At the r2SCAN level, Ag9ZnAl2 [P4/mmm] shows an average interband ε₂ between 800 and 2500 nm of 22.
At the r2SCAN level, Mg2ZrTaN4 [Imma] (Imma order with 46% unlike pairs) shows a volume per atom of 10.9 Å^3/atom.
At the r2SCAN level, germanium at the indium position (6-fold site) in orthorhombic In2BiSe4 [Imma] (substitution level 1/8) shows a unit-cell edge length a of 8.275 Å, a b lattice parameter of 8.428 Å, a c-axis lattice parameter of 11.79 Å, an average distance from the dopant site to its 6 nearest neighbors of 2.844 Å and a per-atom volume change ΔV/V_0 of -0.784 %.
According to r2SCAN, orthorhombic Sc3Zn [Imma] has a μ_0M of 0.097 T and a degree of spin polarisation at the Fermi energy of 56 %.
According to PBEsol, BaZnGe [P4/nmm] has a volume per atom of 25.4 Å^3/atom. In the lab, BaZnGe (P63/mmc) shows a volume of 27.68 Å³/atom (diffraction).
According to r2SCAN, monoclinic Na2Li3CuO4 [C2/m] has a conduction-band effective mass of 1.80 m₀.
According to r2SCAN+rVV10, the Sb2Te(0001)/SrMg2N2(0001) interface (remark: this method failed a lab check: work of separation) has an interface separation energy of 0.50 J m⁻².
At the DD-r2SCANH level, hexagonal silicon dioxide (SiO2) [P61] shows an offset of the lowest direct gap above the band gap computed with DD-r²SCANH of 0.18 eV.
According to PBEsol, MnNi5Ga6 [Immm] (-2% biaxial strain in the (001) plane) (remark: not the ground state) has a volume per atom of 11.7 Å^3/atom.
At the r2SCAN level, orthorhombic Y3Ni3In [Cmcm] shows a width of the hyperbolic region of 0.00 eV and an average interband ε₂ between 800 and 2500 nm of 40.
At the r2SCAN level, rhombohedral chromium carbodiimide (Cr2(CN2)3) [R-3c] shows a m_e* (∥ ab) of 8.1 m₀ and an electron effective mass along the c axis of 1.1 m₀.
According to r2SCAN, orthorhombic Ba2Zn3In5 [Ibam] has a G-modulus of 27.4 GPa, a Young's modulus E of 68.5 GPa, a Poisson's ratio of 0.25, a crystal density of 6.56 g/cc, a B of 45.3 GPa and an elastic anisotropy index Aᵁ of 0.26.
According to r2SCAN, orthorhombic Fe6NiRh4Ga [Pmmm] has a formation energy of -0.27 eV/atom.
At the r2SCAN+U level, CaYMo2O8 [I-4] shows a volume per atom of 12.6 Å^3/atom.
According to r2SCAN, monoclinic Ca2GaIrO6 [P21/c] has a G-modulus of 78.4 GPa, a Young's modulus E of 205 GPa, a Poisson's ratio of 0.31, a crystal density of 6.50 g/cc, a B of 181 GPa and an elastic anisotropy index Aᵁ of 0.17.
At the r2SCAN level, triclinic Bi4O7 [P-1] (300 K) shows an a-axis lattice thermal conductivity of 0.99 W/(m·K), a lattice thermal conductivity along [010] of 0.89 W/(m·K) and a lattice thermal conductivity along [001] of 1.4 W/(m·K).